Ta2Se3 in P21/m, +1.5% uniaxial strain along [100] by r²SCAN => unit cell dimension a 6.711 Å, unit cell dimension b 3.419 Å, lattice parameter c 9.271 Å, mass density 9.681 g/cm³, mean nearest-neighbor separation 2.576 Å, shortest bond length from Se to its first coordination sphere 2.520 Å [experimental value: Ta2Se3 (P21/m): a = 6.495, b = 3.408, c = 9.206 Å (cell quoted from ICSD 42982, on the paper's own axes); unstrained Ta2Se3 (Mo2S3 type, P21/m): density = 10.04 g/cm³ (X-ray density, X-ray diffraction)]
GaSb(001)/TaRu interface by r²SCAN => interfacial energy γ 0.07 J/m2
hexagonal Ag3ScZn2 in P63/mmc, hexagonal, (10-10) slab, 11.6 Å thick by r2SCAN+D3(BJ)-ATM => E_surf 1.40 J/m2
orthorhombic yttrium(III) telluride in Immm, orthorhombic, (011) slab by r2SCAN+rVV10 => E_surf 0.42 J/m2
orthorhombic Au3Sn in Imm2, orthorhombic by PBEsol => density of states within about 0.4 eV of the Fermi energy 0.338 states/eV per atom
Sr2Cu3Ga4Ge in P-4m2, Si substituting for Ga (site 1 of 3), 6.25% Si by r2SCAN+SOC => density of states within about 0.4 eV of the Fermi energy 0.355 states/eV per atom
Sr2CrF8 in C2/m by r2SCAN+U => opposite-spin valence band edge below the VBM 0.66 eV, absolute difference between majority- and minority-spin CBM energies 1.64 eV
trigonal Cr2CsGdO8 in P-3m1, trigonal by r²SCAN => 5p-projected electron count per Cs site in the occupied bands 6.0, centroid of the occupied Cs 5p PDOS (E_VBM = 0) -5.46 eV, 5d-projected electron count per Gd site in the occupied bands 1.1, centroid of the occupied Gd 5d PDOS (E_VBM = 0) -2.63 eV, 4f-projected electron count per Gd site in the occupied bands 7.1, centroid of the occupied Gd 4f PDOS (E_VBM = 0) -1.94 eV
Heusler Co2FeGe in Fm-3m, cubic, under uniaxial strain of -1.2% in the [110] direction by r2SCAN+SOC => density of states within about 0.2 eV of the Fermi energy 0.158 states/eV per atom, maximum local spin moment 3.104 μ_B, largest single-atom μ_orb (magnitude) 0.041 μ_B
orthorhombic Al2RhRu3Ti2 in Pmm2, orthorhombic, neutral Rh monovacancy, 32 atoms per supercell by PBEsol => density of states within about 0.4 eV of the Fermi energy 0.378 states/eV per atom
rhombohedral cadmium hexafluorozirconate in R-3, rhombohedral by PET-MAD-S 1.6 (machine-learned potential) (remark: doubtful: it relaxed to a cell whose proportions differ from the given one's by over 8%) => formation energy per atom -3.46 eV per atom
In2TeS4 in I4/m, at 600 K by r2SCAN+rVV10 => phonon frequency below which 50% of the heat is carried for a grain size of 100 nm 43 cm^-1, phonon frequency below which 90% of the heat is carried for a grain size of 100 nm 113 cm^-1
cubic Al2BRh6 in Fm-3m, cubic by r²SCAN => calculated Eg 0.00 eV
triclinic F3GeHg in P-1, triclinic by r2SCAN+rVV10 => electron effective mass m* 0.27 m0
HgCdSe2 in P-4m2 by HSE06 => calculated direct band gap 0.63 eV
orthorhombic Ag14GeMg in Amm2, orthorhombic by r²SCAN => 4d-projected local density of states at the Fermi level per eV per silver atom 0.041, 4s-projected local density of states at the Fermi level per eV per germanium atom 0.083, 4p-projected local density of states at the Fermi level per eV per germanium atom 0.60
triclinic Ca4Fe3Mn5O24Sr4 in P1, triclinic by r2SCAN+U => 4d-projected local density of states at the Fermi level per eV per strontium atom 0.002, 3d-projected local density of states at the Fermi level per eV per calcium atom 0.003, 3d-projected local density of states at the Fermi level per eV per manganese atom 0.033, 3d-projected local density of states at the Fermi level per eV per iron atom 0.15, 2p-projected local density of states at the Fermi level per eV per oxygen atom 0.089
monoclinic C12H14N2 in P21, monoclinic by HSE06 => calculated Eg 4.66 eV
LiTlCeSe3 in P21/m by r2SCAN+rVV10 => 6s-projected electron count per Tl site in the occupied bands 1.9, centroid of the occupied Tl 6s PDOS (E_VBM = 0) -4.00 eV, 6p-projected electron count per Tl site in the occupied bands 0.9, 5d-projected electron count per Ce site in the occupied bands 2.1, 4f-projected electron count per Ce site in the occupied bands 1.0, centroid of the occupied Ce 4f PDOS (E_VBM = 0) -0.79 eV
orthorhombic BaGa5Rh2 in Immm, orthorhombic by r²SCAN => average volume of barium atoms by Bader partitioning 26.3 Å³, average volume of rhodium atoms by Bader partitioning 21.3 Å³, average volume of gallium atoms by Bader partitioning 17.9 Å³
orthorhombic CuHf4Pt in Cmmm, orthorhombic by r²SCAN => bulk modulus 145 GPa
orthorhombic magnesium antimonide in Fdd2, orthorhombic by r2SCAN + SOC => VB spin splitting 12 meV, conduction-band spin splitting Δc 0.00 meV
trigonal SSe2Sr3 in P-3m1, trigonal, external pressure of 0.5 GPa by PET-MAD-S 1.6+D3(BJ) (machine-learned potential) => V/N 28.9 Å³ per atom
monoclinic Fe4Pd5Pt2 in C2/m, monoclinic by r²SCAN => Bader partial charge averaged over Fe sites 0.74 e, Bader partial charge averaged over Pd sites -0.33 e, Bader partial charge averaged over Pt sites -0.66 e
orthorhombic CuPd6V2 in Fmmm, orthorhombic by r²SCAN => density of states at the Fermi level 0.61 per eV per atom
monoclinic O8Pb2SiSn in P2/m, monoclinic by MACE-MPA-0 (machine-learned potential) => lowest optical-branch frequency at the BZ center (negative for an imaginary mode) -151.2 cm^-1
tetragonal AuNb3 in P4/mmm, tetragonal by WC => basal-plane ρλ 9.431 10⁻¹⁶ Ω m², product of resistivity and electron mean free path along the c direction 7.885 10⁻¹⁶ Ω m²
monoclinic AgO8P2W in C2/m, monoclinic by r2SCAN+U => hole effective mass at 2° from the normal to the ab plane 2.6 m0, hole eff. mass (2° from a) 9.8 m0, b-axis hole effective mass 19 m0
tetragonal GaTiV in P4/nmm, tetragonal by r²SCAN => imaginary part of the dielectric constant due to interband transitions at 0.5 eV 19, imaginary part of the dielectric constant due to interband transitions at 0.75 eV 30, imaginary part of the dielectric constant due to interband transitions at 1 eV 34, imaginary part of the dielectric constant due to interband transitions at 1.25 eV 34, imaginary part of the dielectric constant due to interband transitions at 1.5 eV 31, imaginary part of the dielectric constant due to interband transitions at 2 eV 27
trigonal F6InNaSr in P312, trigonal by r²SCAN (remark: doubtful: two programs disagree under PBEsol; without LO-TO splitting) => highest optical phonon frequency at Γ 498 cm^-1
hexagonal BiCs4Li2Sb in P-6m2, hexagonal by r2SCAN+rVV10 shifted to the HSE06 gap => refractive index in the long-wavelength limit 2.67, electronic dielectric constant 7.16, n(589 nm) 3.05, zero-frequency electronic birefringence Δn(0) 0.099, birefringence (λ = 589 nm) 0.827, E_onset (direct absorption, α = 1/μm) 1.28 eV
Y2GeO5 in C2/c by r²SCAN => mass density 4.86 g/cm³, signed distance to the hull of all other phases (positive above) -2 meV atom⁻¹, energy of cohesion 6.47 eV per atom [experimental value: Y2GeO5 (phase not stated): density = 4.83 g/cm³]